* Zr3PtRh2Zn3 (space group P-62m), on the lattice of Zr3PtNi2Zn3: hybrid DFT (HSE06) electronic density of states near the Fermi level (within about 0.2 eV) 0.536 states/eV per atom
* Si4CGe3 (space group Amm2), at 9 GPa: GFN1-xTB (tight binding) electronic density of states near the Fermi level (within about 0.2 eV) 0.171 states/eV per atom
* IrRh6In (space group P4/mmm), +1.5% uniaxial strain along [001]: rev-vdW-DF2 electronic density of states near the Fermi level (within about 0.2 eV) 0.917 states/eV per atom
* Zr3SSeTe4 (space group P3m1), -2% biaxial strain in the (0001) plane: HSE03+SOC electronic density of states near the Fermi level (within about 0.2 eV) 0.191 states/eV per atom
* Hf2CSn (space group R3m): DFT (PBEsol) electronic density of states near the Fermi level (within about 0.2 eV) 0.352 states/eV per atom, average electron speed at the Fermi level 6.194 10⁵ m/s
* MgCoNi2C (space group P4/mmm): hybrid DFT (HSE06) electronic density of states near the Fermi level (within about 0.2 eV) 0.245 states/eV per atom
* Pd2AuBi (space group Fm-3m), (110) surface plane, 9.3 Å film: HISS (remark: doubtful) electronic density of states near the Fermi level (within about 0.2 eV) 0.343 states/eV per atom
* Sc3HfN4 (space group Cmmm), -2% uniaxial strain along [001]: hybrid DFT (HSE06) electronic density of states near the Fermi level (within about 0.2 eV) 0.113 states/eV per atom
* InBN2 (space group P-3m1): DFT (PBEsol) electronic density of states near the Fermi level (within about 0.2 eV) 0.234 states/eV per atom
* InGa3BBi5 (space group R3m): DFT (r2SCAN) electronic density of states near the Fermi level (within about 0.2 eV) 0.123 states/eV per atom
* CsLiHgF6 (space group P312): PBEsol+D3(BJ) electronic density of states near the Fermi level (within about 0.2 eV) 1.088 states/eV per atom
* Fe2B (space group I4/mcm), at 3 GPa: DFT-LDA electronic density of states near the Fermi level (within about 0.2 eV) 0.894 states/eV per atom, spin polarisation near the Fermi level -3.49 %, largest atomic spin magnetic moment 1.528 μ_B; vs expt.: Fe2B (tetragonal CuAl2-type, I4/mcm) at ambient pressure: ordered moment 1.9 μB (for Fe)
* ordered Ba0.5Ca0.5TaO3 (space group P4/mmm), on the lattice of BaSrTa2O6: optB86b-vdW electronic density of states near the Fermi level (within about 0.2 eV) 0.249 states/eV per atom
* Ni4BPb (space group P4/mmm): DFT (PBEsol) electronic density of states near the Fermi level (within about 0.2 eV) 0.649 states/eV per atom, G_VRH 47.75 GPa, Young's modulus (Voigt–Reuss–Hill average) 130.2 GPa, elastic stiffness c11 217.7 GPa, elastic stiffness c12 181.2 GPa, elastic stiffness c13 98.02 GPa
* Sn3Cd2SeTe4 (space group R3m): rMS-RPBEl electronic density of states near the Fermi level (within about 0.2 eV) 0.091 states/eV per atom
* PuIr3B2 (space group P6/mmm): MGGAC electronic density of states near the Fermi level (within about 0.2 eV) 0.297 states/eV per atom, spin polarisation near the Fermi level 65.91 %, largest atomic spin magnetic moment 5.248 μ_B
* Pt5Rh (space group P4/mmm): DFT-LDA electronic density of states near the Fermi level (within about 0.2 eV) 1.797 states/eV per atom
* Co4Pd3Ni3 (space group P3m1), +2% uniaxial strain along [11-20]: HISS electronic density of states near the Fermi level (within about 0.2 eV) 0.284 states/eV per atom, spin polarisation near the Fermi level -26.01 %, largest atomic spin magnetic moment 2.421 μ_B
* SrRh2Zn (space group R-3m), (11-20) surface, 10.9 Å film: hybrid DFT (HSE06) electronic density of states near the Fermi level (within about 0.2 eV) 0.466 states/eV per atom
* A15 Mo3Si (space group Pm-3n): DFT (r2SCAN) (remark: doubtful) electronic density of states near the Fermi level (within about 0.2 eV) 0.470 states/eV per atom
* HfPd3 (space group Pm-3m): hybrid DFT (HSE06) electronic density of states near the Fermi level (within about 0.2 eV) 0.129 states/eV per atom
* ordered RuGe0.5Si0.5 (space group Fm-3m), (110) surface plane, 6.3 Å film: DFT (PBEsol) electronic density of states near the Fermi level (within about 0.2 eV) 0.610 states/eV per atom
* CaGa4 (space group I4/mmm), (100) surface plane, 6.5 Å film: hybrid DFT (HSE06) electronic density of states near the Fermi level (within about 0.2 eV) 0.402 states/eV per atom
* Nb3Zn (space group Pm-3m), on the lattice of Zr3Zn: DFT-LDA electronic density of states near the Fermi level (within about 0.2 eV) 1.462 states/eV per atom, average electron speed at the Fermi level 3.048 10⁵ m/s
* In3NAs2 (space group P3m1), -3% uniaxial strain along [0001]: hybrid DFT (HSE06) electronic density of states near the Fermi level (within about 0.2 eV) 0.066 states/eV per atom
* Nb3MoAl2B2 (space group P3m1): DFT-LDA electronic density of states near the Fermi level (within about 0.2 eV) 0.372 states/eV per atom
* V4CrMn (space group P4/mmm), (110) surface plane, 6.1 Å film: DFT (PBEsol) electronic density of states near the Fermi level (within about 0.2 eV) 1.418 states/eV per atom
* CdRhPdZn (space group F-43m): OFR2 electronic density of states near the Fermi level (within about 0.2 eV) 0.237 states/eV per atom, average electron speed at the Fermi level 7.574 10⁵ m/s
* W5Ag (space group Cmmm), +2% biaxial strain in the (001) plane, other dimensions held: hybrid DFT (HSE06) electronic density of states near the Fermi level (within about 0.2 eV) 0.605 states/eV per atom, strain energy E_s 24.96 meV/atom, direction-averaged in-plane stress σ_ip (positive for tension) 11.74 GPa
* TiSe2 (space group P6_3/mmc): vdW-DF-cx electronic density of states near the Fermi level (within about 0.2 eV) 0.449 states/eV per atom
* Ti4AlN2S (space group P-6m2), on the lattice of Ti4AlC2S: r2SCAN-L electronic density of states near the Fermi level (within about 0.2 eV) 0.559 states/eV per atom
* alpha-Ti (space group P63/mmc), -0.8% uniaxial strain along [1-100]: hybrid DFT (HSE06) electronic density of states near the Fermi level (within about 0.2 eV) 0.550 states/eV per atom, average electron speed at the Fermi level 4.282 10⁵ m/s